Calculated properties

Crystal	Space group	Case	Functional	Remark	Calculated energy band gap [eV]	lab value
CuFeSi	No. 194	-	PBEsol+DMFT	not the ground state	0.00	-
HgCdSeTe	No. 25	under biaxial strain of +2% in the (010) plane	DFT-HSE06	-	0.31	-
AgBa2LiAs2	No. 187	-	DFT-r2SCAN	-	0.79	-
HfSe2.667S0.333	P21/m	random alloy	DFT-HSE06	-	1.06	-
Sn2Se3	C2/c	on the lattice of Pb2Se3	optB88-vdW	doubtful: so small a gap may close between the k-points	0.03	-
NiPt2	No. 71	AFM, alternating (110) planes	DFT-PBEsol	-	0.00	-
YTiRuAg	P4mm	-	r²SCAN+SOC	-	0.00	-
C6H5AlO6P2	No. 14	-	DFT-HSE06	-	4.98	-
Co3PaB4O12	No. 5	-	r²SCAN+U	-	1.02	-
Zn2RuTi3	No. 123	ε_[001] = +2%, uniaxial	DFT-PBEsol	-	0.00	-
BaIn2Se4	Fddd	-	DFT-HSE06	-	2.67	band gap 2.62 eV (single crystal, 11 K, optical energy gap)
Ru2Sr3O7	No. 139	-	DFT-r2SCAN	-	0.00	-
C12H8AgN5O3	No. 5	-	DD-r²SCANH	-	4.97	-
Sn3Li	No. 166	-	DFT-r2SCAN	-	0.00	-
AuBiRbCl6	No. 5	-	DFT-HSE06	-	1.74	-
SnAgSiAs3	No. 1	-	SG4	-	0.00	-
PtNiLa2O6	No. 12	-	DFT-HSE06	-	3.47	-
GaZnZr2	No. 123	using the Zr2ZnAl cell parameters	DFT-HSE06	-	0.00	-
MoTi	No. 65	-	DFT-r2SCAN	-	0.00	-
GaBN2	No. 156	under biaxial strain of +1% in the (0001) plane	DFT-HSE06	-	4.81	-
SnHg2Br2	No. 166	-	DFT-HSE06	-	1.36	-
BeSrSbH	No. 156	ε_[0001] = -3%, uniaxial	r²SCAN+rVV10	-	1.73	-
Rh6AlHf2Sc3	No. 71	under biaxial strain of -1.2% in the (010) plane	DFT-r2SCAN	-	0.00	-
SrLi2In2P2	No. 166	-	DFT-HSE06	-	0.00	-
C28H16Cd2N4O8	P-1	-	DFT-HSE06	-	3.48	-
LaZnBiO	P4/nmm	-	DFT-r2SCAN	-	0.21	-
PuLaRb2O6	No. 225	-	r²SCAN+U	-	2.21	-
SnPd3Mg2(10-10)	No. 164	11.7 Å thick	DFT-HSE06	-	0.00	-
SnGeSSe	No. 160	under biaxial strain of +4.5% in the (0001) plane	DFT-HSE06	-	0.56	-
Zr12CuAl3	P4/mmm	-	DFT-r2SCAN	-	0.00	-
Al3RhTi12	No. 123	-	DFT-r2SCAN	-	0.00	-
NiPt6Co4Fe	No. 25	-	vdW-DF2	-	0.00	-